Simulation summary

Within r2SCAN+rVV10, triclinic Ag$_{2}$CdGeTeSe$_{3}$ (space group P1, no. 1) is found to have a bulk modulus B$_{0}$ of 27 GPa.
hexagonal Nb$_{5}$Ga$_{3}$B (space group P6$_{3}$/mcm, no. 193) was studied in r²SCAN, where its bulk modulus B$_{0}$ equals 185 GPa.
orthorhombic Sc$_{2}$Ni$_{3}$Rh$_{3}$B$_{4}$ (space group Cmmm, no. 65) was studied in GGA-PBEsol, where its bulk modulus B$_{0}$ equals 230 GPa.
Within SevenNet-0 (machine-learned potential), orthorhombic Ta$_{15}$Co (space group Cmmm, no. 65) is found to have a bulk modulus B$_{0}$ of 202 GPa.
Within SevenNet-0 (machine-learned potential), Zr4CuIn3 (space group P4/mmm) is found to have a bulk modulus B$_{0}$ of 102 GPa.
Within r²SCAN, tetragonal Ca$_{4}$Al$_{2}$N (space group I4$_{1}$/amd, no. 141) is found to have a bulk modulus B$_{0}$ of 49 GPa.
Within r2SCAN+rVV10, fcc platinum is found to have a bulk modulus B$_{0}$ of 286 GPa. In the lab, it shows a bulk modulus of 277 GPa (fcc).
cubic ZrAg$_{2}$In (space group Fm-3m, no. 225) was studied in GGA-PBEsol, where its bulk modulus B$_{0}$ equals 120 GPa.
Y3Mg2In (space group P-3m1) was studied in r²SCAN, where its bulk modulus B$_{0}$ equals 51 GPa.
rhombohedral LaNiCuGa (space group R3m, no. 160) was studied in MACE-MPA-0 (machine-learned potential), where its bulk modulus B$_{0}$ equals 73 GPa.
Within r²SCAN, orthorhombic Nb$_{2}$NiS$_{4}$ (space group Pnnm, no. 58) is found to have a bulk modulus B$_{0}$ of 105 GPa.
Sr3PuN4 (space group Fmm2, #42) was studied in r²SCAN, where its bulk modulus B$_{0}$ equals 85 GPa.
Within r2SCAN+rVV10, AgB2AsO6 (space group C2/c) is found to have a bulk modulus B$_{0}$ of 45 GPa.
orthorhombic HfZrAl$_{2}$ (space group Amm2, no. 38) was studied in r²SCAN, where its bulk modulus B$_{0}$ equals 120 GPa.
hexagonal MnNiAs (space group P-62m, no. 189) was studied in r²SCAN, where its bulk modulus B$_{0}$ equals 118 GPa.
Within r²SCAN, orthorhombic Ce$_{2}$Si$_{7}$ (space group Cmmm, no. 65) is found to have a bulk modulus B$_{0}$ of 99 GPa.
MnTi3O8 (space group P-4m2) was studied in r²SCAN, where its bulk modulus B$_{0}$ equals 199 GPa.
rock-salt sodium fluoride was studied in r2SCAN, Reuss's bound at 300 K, where its bulk modulus B$_{0}$ equals 48 GPa. Experimentally, it has a bulk modulus of 48.5 GPa.
MnCr2F8 (space group I-42m) was studied in r2SCAN+U, where its bulk modulus B$_{0}$ equals 113 GPa.
orthorhombic TaRuAs (space group Pnma, no. 62) was studied in r²SCAN, where its bulk modulus B$_{0}$ equals 251 GPa.
Mg5Rh6P (space group Immm) was studied in r²SCAN, where its bulk modulus B$_{0}$ equals 140 GPa.
Within GGA-PBEsol, tetragonal Sc$_{3}$Au$_{2}$Rh (space group P4/mmm, no. 123) is found to have a bulk modulus B$_{0}$ of 127 GPa.
Within r²SCAN, Y2PtSi3 (space group P6/mmm) is found to have a bulk modulus B$_{0}$ of 117 GPa.
orthorhombic Ni$_{5}$Pb (space group Cmmm, no. 65) was studied in SevenNet-l3i5 (machine-learned potential), where its bulk modulus B$_{0}$ equals 155 GPa.
Within HSE, cubic LiHfIrSn (space group F-43m, no. 216) is found to have a bulk modulus B$_{0}$ of 162 GPa.
Within PET-OMAD-S (machine-learned potential), CuPSe (space group Pnma) is found to have a bulk modulus B$_{0}$ of 79 GPa.
Within r²SCAN, monoclinic BiGaRh$_{2}$S$_{6}$ (space group P2$_{1}$/m, no. 11) is found to have a bulk modulus B$_{0}$ of 60 GPa.
monoclinic HfSnSe$_{3}$ (space group P2$_{1}$/m, no. 11) was studied in r2SCAN+rVV10, where its bulk modulus B$_{0}$ equals 31 GPa.
KH3F4 (space group R-3c) was studied in r²SCAN, where its bulk modulus B$_{0}$ equals 22 GPa.
Nb4GeSiC2 (space group P-6m2) was studied in r²SCAN, where its bulk modulus B$_{0}$ equals 211 GPa.
Within r²SCAN, hexagonal ScZr$_{2}$O$_{3}$ (space group P-62m, no. 189) is found to have a bulk modulus B$_{0}$ of 199 GPa.
orthorhombic RbAg$_{2}$Br$_{3}$ (space group Cmcm, no. 63) was studied in r2SCAN+rVV10, where its bulk modulus B$_{0}$ equals 17 GPa.